Simulation summary

LaH2Cl [R-3m, no. 166], two-dimensional crystal, 3L; r²SCAN+D3(BJ) (remark: doubtful: the cell may not be fully relaxed); energy of cleavage 0.23 J/m^2
Rb2K3LiO2Te [Pmm2]; r²SCAN+D4; me* 0.44 m_e
TlOsF6 [R-3m]; DFT-r2SCAN; in-plane (ab) electron effective mass 13 m_e
CaF2 [Fm-3m, no. 225], Vac_Ca center; DFT-HSE06; total magnetic moment in charge state -1 1 μB; total magnetic moment in charge state -2 0 μB
BaMg5Si3 [Cmcm, no. 63], T = 600 K; DFT-r2SCAN; median mean free path of heat-carrying phonons 4.4 nm; median heat-carrier speed 2.6 km/s; median lifetime of heat-carrying phonons 2.6 ps
Nb6FeAl [Pm-3, no. 200]; DFT-r2SCAN; total magnetic moment per atom 0.00 Bohr magnetons per atom
CeHo3S6 [P21/m, no. 11], T = 300 K; DFT-r2SCAN; a-axis lattice thermal conductivity of a single 100 nm grain 1.6 W/(m·K); b-axis κph within one 100 nm crystallite 3.1 W/(m·K); κL along c in a single 100 nm grain 2.0 W/(m·K)
C20H13BrO2S [P-1]; r²SCAN+rVV10; minimum C–H interatomic distance 1.08 Å; minimum C–O interatomic distance 1.36 Å; nearest-neighbour spacing d(C–C) 1.38 Å; minimum O–S interatomic distance 1.49 Å; minimum C–Br interatomic distance 1.90 Å
LiBaCeSe3 [Cmcm, no. 63]; r²SCAN+rVV10 shifted to the HSE06 gap; long-wavelength refractive index 2.18; optical permittivity ε_opt 4.75; RI at 589 nm 2.25; static electronic birefringence 0.061; optical birefringence at 589 nm 0.069; direct absorption onset at α = 1 μm⁻¹ 3.64 eV
Pb2MgSeTe2 [I4/mmm, no. 139], in the Pb2CdSeTe2 lattice; HISS; calculated smallest direct gap 1.696 eV
Ga3Al2P5 [C2], (100) surface, 8.6 Å film; DFT (LDA); surface electron affinity (EA) 3.74 eV
CuSiO3 [Pmma, no. 51], under uniaxial strain of -3% in the [010] direction; rVV10 (remark: not the ground state); frequency of the lowest Γ-point optical mode (negative values denote imaginary frequencies) 50.95 cm⁻¹
CaCu3V4O12 [R-3, no. 148]; r²SCAN+U; bulk modulus 226 GPa
C12H10O2PbS2 [P21/c, no. 14], (102) facet, terminated by half a layer of H, with half a layer of H, half a layer of HC, half a layer of C, half a layer of CS, half a layer of C, half a layer of C, half a layer of O, half a layer of PbH2C2, half a layer of O, half a layer of C, half a layer of C, half a layer of CS, half a layer of C, half a layer of HC, half a layer of H, half a layer of H and H beneath, from the bulk band edges; DFT-HSE06; surface electron affinity (EA) 3.41 eV
NASICON-type Na4Fe2(PO4)3; r²SCAN+U; average volume of sodium atoms by Bader partitioning 8.6 Å³; average volume of iron atoms by Bader partitioning 8.5 Å³; average volume of phosphorus atoms by Bader partitioning 2.8 Å³; average volume of oxygen atoms by Bader partitioning 15.4 Å³
AuPt2Zn [I-4m2]; HISS; near-Fermi-level density of states (DOS, window half-width ≈ 0.2 eV) 0.341 states/eV per atom; ⟨vF⟩ 7.451 10⁵ m/s
CaZnGe [P63/mmc, no. 194]; r²SCAN+SOC (remark: The undoped crystal's own electrons and holes change the coefficient by 10 μV/K or more up to 10²⁰ per cm³ at 300 K, up to 10²⁰ at 600 K and up to 10²⁰ at 900 K, and the second set's often at heavier doping and lower temperature too. Those values, of which some even have their sign reversed, hang on the overlap, and on giving electrons and holes the same relaxation time. r2SCAN can close a real gap. HSE06 gives these bands no gap); S (undoped, τ ∝ 1/DOS, 300 K) 104 uV/K; S (undoped, τ ∝ 1/DOS, 600 K) 84 uV/K; S (undoped, τ ∝ 1/DOS, 900 K) 66 uV/K
BaCdBiBr [R-3m, no. 166]; DFT-PBEsol (remark: without LO-TO splitting); maximum zone-center phonon frequency (no LO-TO splitting) 122 cm⁻¹
Cu2CdGeS4 [I-42m]; PBE0; calculated smallest direct gap 2.290 eV [expt.: Cu2CdGeS4 (orthorhombic wurtzite-like, Pmn21): band gap = 2.05 eV (quoted from earlier experiment)]
PbMg(BO3)2 [R-3, no. 148]; DFT-r2SCAN; m*_DOS (electrons) 1.1 m_e; Nc at 300 K 2.9e+19 cm⁻³; energy difference between the first and second conduction bands 4.86 eV; effective mass of a hole (m*h) 3.6 m_e; hole DOS effective mass 18 m_e; effective DOS Nv (T = 300 K) 2e+21 cm⁻³
Pd2AuBi [Fm-3m], (110) surface; r²SCAN+rVV10; E_surf 1.07 J/m^2
SrMn2P2 [I4/mmm, no. 139]; DFT-r2SCAN; minimum Mn–P interatomic distance 2.42 Å; minimum Sr–P interatomic distance 3.31 Å
Cs2SrMgSb2 [Ibam, no. 72]; r²SCAN+rVV10; calculated direct band gap with SOC 1.68 eV
Ag3PO4 [P-43n]; DFT-r2SCAN; formation energy -1.22 eV/atom [expt.: formation enthalpy = -1005 kJ/mol (298 K)]